First-principles data

r2SCAN meta-GGA gives MoIr5Pt2 in No. 166 a shear modulus of 153 GPa and an E of 398 GPa.
r2SCAN meta-GGA predicts that TaWB2 in No. 38 has a shear modulus of 216 GPa and an E of 532 GPa.
In experiments on Ni3P (I-4), the density is 7.66 g/cm³ (X-ray) and the bulk modulus is 195 GPa (295 K, synchrotron XRD in a diamond anvil cell with neon). r2SCAN meta-GGA gives Ni3P in No. 62 a shear modulus of 68.6 GPa, an E of 186 GPa, a negative ratio of transverse to axial strain of 0.36, a density of 7.93 g/cm³, a bulk modulus of elasticity of 215 GPa and an AU of 0.44.
r2SCAN meta-GGA gives Ca2B6O11 in No. 14 a shear modulus of 63.8 GPa, an E of 157 GPa, a negative ratio of transverse to axial strain of 0.23, a density of 2.89 g/cm³, a bulk modulus of elasticity of 90.8 GPa and an AU of 1.0.
r2SCAN meta-GGA gives La2Pd3AgP4 in No. 115 a shear modulus of 45.7 GPa, an E of 122 GPa, a negative ratio of transverse to axial strain of 0.33, a density of 7.45 g/cm³, a bulk modulus of elasticity of 120 GPa and an AU of 0.14.
r2SCAN meta-GGA gives CrMn3 in No. 123 a shear modulus of 55.8 GPa, an E of 137 GPa, a negative ratio of transverse to axial strain of 0.22, a density of 6.17 g/cm³, a bulk modulus of elasticity of 82.2 GPa and an AU of 2.1.
r2SCAN+rVV10 predicts that RbNa(OH)2 in No. 140 has a shear modulus of 17 GPa and an E of 44 GPa.
r2SCAN meta-GGA gives Sr2Ga5Ge3 in No. 115 a shear modulus of 22.3 GPa, an E of 59.1 GPa, a negative ratio of transverse to axial strain of 0.33, a density of 5.66 g/cm³, a bulk modulus of elasticity of 56.6 GPa and an AU of 2.6.
r2SCAN meta-GGA predicts that NdPbGe in Cmcm has a shear modulus of 33 GPa and an E of 83 GPa.
r2SCAN meta-GGA gives LiSbS2 in No. 15 a shear modulus of 17.0 GPa, an E of 43.2 GPa, a negative ratio of transverse to axial strain of 0.27, a density of 3.71 g/cm³, a bulk modulus of elasticity of 28.7 GPa and an AU of 1.6.
r2SCAN meta-GGA predicts that Ta3Mn8Al in No. 156 has a shear modulus of 104 GPa, an E of 244 GPa, a negative ratio of transverse to axial strain of 0.18, a density of 10.2 g/cm³, a bulk modulus of elasticity of 125 GPa and an AU of 0.04.
In experiments on RbZn2(HPO4)(PO4) (P-1), the density is 3.253 g/cm³ (single crystal, 293 K, X-ray density, single-crystal X-ray diffraction). r2SCAN meta-GGA predicts that RbZn2(HPO4)(PO4) in No. 2 has a shear modulus of 16.2 GPa, an E of 43.2 GPa, a negative ratio of transverse to axial strain of 0.33, a density of 3.25 g/cm³, a bulk modulus of elasticity of 42.1 GPa and an AU of 0.44.
r2SCAN+rVV10 gives Ba3P2 in No. 206 a shear modulus of 8.5 GPa, an E of 23.2 GPa, a negative ratio of transverse to axial strain of 0.36, a density of 3.75 g/cm³, a bulk modulus of elasticity of 28.3 GPa and an AU of 0.05.
r2SCAN+U predicts that La4NiFe3O12 in No. 2 has a shear modulus of 75.1 GPa, an E of 196 GPa, a negative ratio of transverse to axial strain of 0.30, a density of 6.71 g/cm³, a bulk modulus of elasticity of 166 GPa and an AU of 0.13.
Measurements on AgBiO3 (R-3) find a density of 8.18 g/cm³ (ilmenite-type, 296 K, from unit cell, neutron powder diffraction). r2SCAN meta-GGA predicts that ilmenite-type AgBiO3 has a shear modulus of 11.3 GPa, an E of 32.5 GPa, a negative ratio of transverse to axial strain of 0.44, a density of 8.23 g/cm³, a bulk modulus of elasticity of 77.9 GPa and an AU of 28.
r2SCAN meta-GGA gives Sr3Zn4Ga2 in C2/m a shear modulus of 23.1 GPa, an E of 58.6 GPa, a negative ratio of transverse to axial strain of 0.27, a density of 5.07 g/cm³, a bulk modulus of elasticity of 42.2 GPa and an AU of 1.1.
r2SCAN meta-GGA predicts that Na2Sr6Ir in Fm-3m has a shear modulus of 7 GPa and an E of 18 GPa.
r2SCAN+rVV10 predicts that Li3MgGe in No. 63 has a shear modulus of 27 GPa and an E of 65 GPa.
r2SCAN meta-GGA predicts that Ni3Sn in P63/mmc has a shear modulus of 74 GPa and an E of 197 GPa.
r2SCAN meta-GGA gives Ca2InN in No. 63 a shear modulus of 33 GPa and an E of 81 GPa.
r2SCAN meta-GGA gives Nb2NiGe in No. 11 a shear modulus of 86.0 GPa, an E of 225 GPa, a negative ratio of transverse to axial strain of 0.31, a density of 8.48 g/cm³, a bulk modulus of elasticity of 192 GPa and an AU of 0.83.
r2SCAN meta-GGA predicts that LaAuGe in P63mc has a shear modulus of 43 GPa and an E of 111 GPa.
r2SCAN+rVV10 predicts that C6H4N10S2Zn in No. 15 has a shear modulus of 5.7 GPa, an E of 15.2 GPa, a negative ratio of transverse to axial strain of 0.34, a density of 1.99 g/cm³, a bulk modulus of elasticity of 11.7 GPa and an AU of 7.8.
r2SCAN+rVV10 predicts that BaCaCdAs2 in No. 36 has a shear modulus of 30.7 GPa, an E of 75.7 GPa, a negative ratio of transverse to axial strain of 0.23, a density of 5.22 g/cm³, a bulk modulus of elasticity of 46.1 GPa and an AU of 0.33.
r2SCAN meta-GGA gives NbW3 in Fm-3m a shear modulus of 127 GPa, an E of 331 GPa, a negative ratio of transverse to axial strain of 0.31, a density of 16.4 g/cm³, a bulk modulus of elasticity of 284 GPa and an AU of 0.14.
As measured, Ca3P2 (phase not stated) has a density of 2.51 g/cm³. r2SCAN+rVV10 gives Ca3P2 in No. 12 a shear modulus of 23.7 GPa, an E of 60.4 GPa, a negative ratio of transverse to axial strain of 0.27, a density of 2.25 g/cm³, a bulk modulus of elasticity of 42.1 GPa and an AU of 1.1.
r2SCAN meta-GGA predicts that Ca3Mg5 in No. 65 has a shear modulus of 15.5 GPa, an E of 39.4 GPa, a negative ratio of transverse to axial strain of 0.27, a density of 1.73 g/cm³, a bulk modulus of elasticity of 28.3 GPa and an AU of 4.4.
Measurements on Cs3Bi2Cl9 (Pnma) find a density of 3.848 g/cm³ (298 K). r2SCAN+rVV10 gives Cs3Bi2Cl9 in No. 164 a shear modulus of 8.5 GPa, an E of 21.6 GPa, a negative ratio of transverse to axial strain of 0.27, a density of 4.08 g/cm³, a bulk modulus of elasticity of 15.8 GPa and an AU of 0.04.
r2SCAN meta-GGA gives AgAuF6 in R-3 a shear modulus of 7.5 GPa, an E of 17.3 GPa, a negative ratio of transverse to axial strain of 0.16, a density of 5.16 g/cm³, a bulk modulus of elasticity of 6.0 GPa and an AU of 7.7.
r2SCAN+U predicts that Rb3ZnNi2F9 in No. 164 has a shear modulus of 44.9 GPa, an E of 115 GPa, a negative ratio of transverse to axial strain of 0.28, a density of 4.95 g/cm³, a bulk modulus of elasticity of 84.9 GPa and an AU of 0.00.
r2SCAN meta-GGA gives AcFe4Al8 in No. 139 a shear modulus of 75 GPa and an E of 180 GPa.
r2SCAN meta-GGA predicts that 12442-type KCa2Fe4As4F2 has a shear modulus of 30.6 GPa, an E of 76.8 GPa, a negative ratio of transverse to axial strain of 0.25, a density of 4.73 g/cm³, a bulk modulus of elasticity of 50.8 GPa and an AU of 0.26.